{"compound": "PdRh₄Nb₅", "space_group": "P4/mmm, no. 123", "method": "r²SCAN", "real permittivity ε′ at 633 nm": -3.3, "ε″(633 nm)": 33}
{"compound": "In₂Fr₂As₂O", "space_group": "C2/m, no. 12", "method": "r2SCAN+rVV10", "average electron effective mass [mₑ]": 0.16}
{"compound": "Al6PAs5", "space_group": "C222", "system": "+1.5% biaxial strain in the (001) plane", "method": "r²SCAN", "remark": "without LO-TO splitting", "maximum zone-center phonon frequency (no LO-TO splitting) [cm^-1]": 418}
{"compound": "GaTa₄SiN₂", "space_group": "P6̄m2, no. 187", "method": "GGA-PBEsol", "electronic DOS in a window of about ±0.2 eV centered on the Fermi energy [states/eV per atom]": 0.352, "Voigt–Reuss–Hill shear modulus [GPa]": 93.59, "modulus of elasticity (Hill average) [GPa]": 248.7, "C11 [GPa]": 319.3, "C12 [GPa]": 193.6, "C13 [GPa]": 197.3}
{"compound": "Al₃GaN₄", "space_group": "Pmn2₁, no. 31", "method": "HSE", "theoretical E_gap [eV]": 4.96, "observed": "Al0.75Ga0.25N (alloy, wurtzite, P63mc): band gap = 5.25 eV (film, 300 K, deep-UV photoluminescence)"}
{"compound": "Bi₂La₃Te", "space_group": "P3̄m1, no. 164", "method": "r2SCAN+rVV10", "G-modulus [GPa]": 30.7, "tensile modulus [GPa]": 77.7, "Poisson's ratio (μ)": 0.27, "crystallographic density Dx [g/cc]": 7.50, "B [GPa]": 55.5, "universal anisotropy factor AU": 2.1}
{"compound": "MgHg2S3", "space_group": "Imm2", "system": "interstitial S", "method": "r2SCAN+rVV10 with HSE06 band edges", "trap level Et − Ev (+3/+2) [eV]": 0.01, "trap depth Ec − Et (+3/+2) [eV]": 1.53, "trap level Et − Ev (+2/0) [eV]": 0.52, "trap depth Ec − Et (+2/0) [eV]": 1.02}
{"compound": "Rb2HgAcF8", "space_group": "P-1", "method": "r²SCAN", "site-projected magnetic moment of Hg [μB]": 0.32}
{"compound": "Sn₄Bi₂Se₇", "space_group": "C2/m, no. 12", "method": "HSE06 with spin–orbit coupling", "relaxation-time-normalized electrical conductivity of the undoped crystal along its most conductive axis at 300 K [×10¹⁸ per Ω m s]": 17, "relaxation-time-normalized electrical conductivity of the undoped crystal along its most conductive axis at 600 K [×10¹⁸ per Ω m s]": 34, "relaxation-time-normalized electrical conductivity of the undoped crystal along its most conductive axis at 900 K [×10¹⁸ per Ω m s]": 49, "σ/τ (no doping, second principal direction, T = 300 K) [×10¹⁸ per Ω m s]": 6.1, "σ/τ (no doping, second principal direction, T = 600 K) [×10¹⁸ per Ω m s]": 12, "σ/τ (no doping, second principal direction, T = 900 K) [×10¹⁸ per Ω m s]": 17}
{"compound": "orthorhombic PbCsBr₃", "space_group": "Pnma, no. 62", "method": "r2SCAN+rVV10", "Cs-site Vzz [×10²¹ V/m²]": 2.34, "EFG asymmetry parameter η at the Cs site": 0.42, "Cs NQCC (absolute value) [MHz]": 0.194, "highest nuclear quadrupole resonance frequency of cesium [MHz]": 0.041, "Pb-site Vzz [×10²¹ V/m²]": 2.16, "EFG asymmetry parameter η at the Pb site": 0.46}
{"compound": "MnCd₂Br₆", "space_group": "P3̄1m, no. 162", "method": "r2SCAN+U+rVV10", "Weiss constant θ [K]": -3.9}
{"compound": "PaAgSrS₄", "space_group": "Imma, no. 74", "method": "r2SCAN+rVV10", "average electron effective mass [mₑ]": 8.10}
{"compound": "Si(100)/Ru₂Si interface, with segregated Sn", "method": "r2SCAN with HSE06 band edges", "remark": "this method failed its lab check", "Schottky barrier height for electrons [eV]": 0.66, "Schottky barrier height for holes [eV]": 0.46}
{"compound": "PdAu6Zn", "space_group": "I4/mmm", "method": "r²SCAN", "N(EF) with SOC [per eV per atom]": 0.33}
{"compound": "Ce2UAs2N2", "space_group": "C2/m", "method": "r²SCAN", "N NQCC (absolute value) [MHz]": 0.425, "highest nuclear quadrupole resonance frequency of nitrogen [MHz]": 0.364}
{"compound": "inverse spinel In₂MgS₄", "space_group": "Imma, no. 74", "method": "PBE+D3", "enthalpy of formation [eV per atom]": -0.89}